Q: What does r²SCAN+rVV10 give for tetragonal BaCdSbF (space group P4/nmm, tetragonal)?
A: The root-mean-square displacement of barium along the c axis at 298 K is 0.121 angstrom, the root-mean-square displacement of barium perpendicular to the c axis at 298 K is 0.100 angstrom, the root-mean-square displacement of cadmium along the c axis at 298 K is 0.133 angstrom, the root-mean-square displacement of cadmium perpendicular to the c axis at 298 K is 0.116 angstrom, the root-mean-square displacement of antimony along the c axis at 298 K is 0.109 angstrom and the root-mean-square displacement of antimony perpendicular to the c axis at 298 K is 0.108 angstrom.

Q: What does revTPSS give for cubic TaMoZn₄ (space group F4̄3m, cubic) (lattice parameters set to ZrMoZn₄ values)?
A: The density of states N(E) averaged over approximately EF ± 0.2 eV is 0.429 states/eV per atom.

Q: What does r²SCAN with HSE06 band edges give for Hf vacancy in Hf2N2S (space group P-3m1)?
A: The no. of unpaired e⁻ (charge -3) is 1 and the no. of unpaired e⁻ (charge -4) is 0.00.

Q: What does r²SCAN give for K2CdNp3O12 (space group C2/m)?
A: The net spin moment is 0.00 Bohr magnetons per atom.

Q: What does r²SCAN give for orthorhombic Pd₈InBi₂ (space group Immm, orthorhombic)?
A: The interband imaginary permittivity ε″ at 3 eV is 9.8 and the interband imaginary permittivity ε″ at 5 eV is 6.7.

Q: What does r²SCAN give for monoclinic Co₂RhSe₆ (space group C2/m, monoclinic)?
A: The ε1 at 633 nm is 12 and the absorptive part ε2 of the complex permittivity for 633 nm light is 25.

Task: estimate the HSE06 with spin–orbit coupling result for electron carriers in PbSb2O6-type CaSb₂O₆ (space group P3̄1m, trigonal).
Answer: Seebeck coefficient S at T = 300 K and doping concentration 1e+18 cm⁻³ -379 μV/K, Seebeck coefficient S at T = 300 K and doping concentration 1e+19 cm⁻³ -191 μV/K and Seebeck coefficient S at T = 300 K and doping concentration 1e+20 cm⁻³ -58 μV/K

Q: What does r²SCAN give for orthorhombic Pd₃CuZn (space group Cmcm, orthorhombic)?
A: The average volume per atom is 13.8 Å^3/atom.

Task: estimate the HSE06 result for the (100) surface of tetragonal AlBN₂ (space group P4̄m2, tetragonal) (7.0 Å thick film).
Answer: E_vac − E_CBM 2.84 eV

Q: What does r²SCAN give for Sc2WRh9 (space group P4/mmm)?
A: The interband imaginary permittivity ε″ at 3 eV is 28 and the interband imaginary permittivity ε″ at 5 eV is 8.6.

Q: What does HSE06 give for rhombohedral NiCu (space group R3̄m, rhombohedral)?
A: The heat of formation is 0.02 eV per atom.

Task: estimate the GLLB-SC result for wurtzite ZnSe (uniaxial strain ∥ [112̄0]: +1.5%).
Answer: electron band mass 0.12 m_0
In experiments on unstrained ZnSe (F-43m), the electron mass is 0.13 m_e.

Task: estimate the r²SCAN result for monoclinic Nb₂PdPt₆ (space group C2/m, monoclinic).
Answer: unscreened intraband plasma energy 3.22 eV, minimum unscreened plasma energy over polarizations 3.00 eV, absorptance averaged over the solar spectrum in the opaque limit 37 %, T_lum (film thickness 10 nm) 14 %, spectral width of the indefinite-permittivity range 0.00 eV and avg. Im ε_inter for λ from 800 to 2500 nm 56

Q: What does r²SCAN give for tetragonal La₄CeN₅ (space group I4, tetragonal)?
A: The ρλ along the worst axis is 35.9 ×10⁻¹⁶ Ω m².

Task: estimate the HSE06 with spin–orbit coupling result for electrons in CsLaS2 (space group R-3m).
Answer: Seebeck coefficient S at T = 900 K and doping concentration 1e+18 cm⁻³ -670 μV/K, Seebeck coefficient S at T = 900 K and doping concentration 1e+19 cm⁻³ -472 μV/K, Seebeck coefficient S at T = 900 K and doping concentration 1e+20 cm⁻³ -277 μV/K and Seebeck coefficient S at T = 900 K and doping concentration 1e+21 cm⁻³ -110 μV/K

Task: estimate the r²SCAN result for the (110) surface of tetragonal TbCu₄Al₈ (space group I4/mmm, tetragonal) (terminated by half a plane of Al over 2 Al and 2 Cu and, on the other side, terminated by half a plane of Al over TbCu₂).
Answer: avg. surface energy γs 1.43 J/m² and mean direction-averaged surface stress (tensile positive) 2.0 N/m

Task: estimate the r²SCAN+rVV10 result for triclinic C₂₀H₁₂N₂O₂ (space group P1̄, triclinic).
Answer: ∂Eg/∂p -105 meV/GPa, calculated bandgap volume deformation potential αV 1.36 eV, calculated direct-gap volume deformation potential aV 1.20 eV and bulk modulus 13.0 GPa

Task: estimate the r²SCAN+U result for triclinic BaFe(SO₄)₂ (space group P1̄, triclinic).
Answer: crystal density 3.90 g/cc and formation energy with respect to competing phases 17 meV atom⁻¹

Q: What does r²SCAN give for orthorhombic LiMgP (space group Pnma, orthorhombic)?
A: The energy separation between the two highest valence bands is 0.00 eV.

Task: estimate the r²SCAN result for half-Heusler DyPtBi.
Answer: square root of the per-axis mean-square displacement (MSD) of Dy at 298 K 0.074 angstrom, square root of the per-axis mean-square displacement (MSD) of Pt at 298 K 0.082 angstrom and square root of the per-axis mean-square displacement (MSD) of Bi at 298 K 0.074 angstrom

Q: What does r²SCAN+rVV10 give for tetragonal Cu₂SiTe₄ (space group P4̄2m, tetragonal)?
A: The ε1 at 633 nm is 2.6 and the absorptive part ε2 of the complex permittivity for 633 nm light is 3.6.

Q: What does r²SCAN+rVV10 give for amorphous zinc tin oxide (Sn/(Zn+Sn) = 0.4) (remark: a learned potential made the glass; this method failed its lab check; its conductivities tend to be low)?
A: The thermal conductivity at 600 K from Allen-Feldman theory is 0.934 W/mK.

Task: estimate the r²SCAN+U result for the (110) surface of tetragonal Ca₆MoO₈ (space group I4/mmm, tetragonal) (terminated by Ca₂MoO₄ over O and, on the other side, terminated by O over Ca₄O₂).
Answer: avg. surface energy γs 0.84 J/m², E − E_VBM of occupied surface states 0.50 eV and mean direction-averaged surface stress (tensile positive) 1.5 N/m

Q: What does r²SCAN with HSE06's shift give for amorphous Si₀.₇₆B₀.₁₈Ti₀.₀₆Ox (remark: a learned potential made the glass)?
A: The n (λ = 633 nm) is 1.475.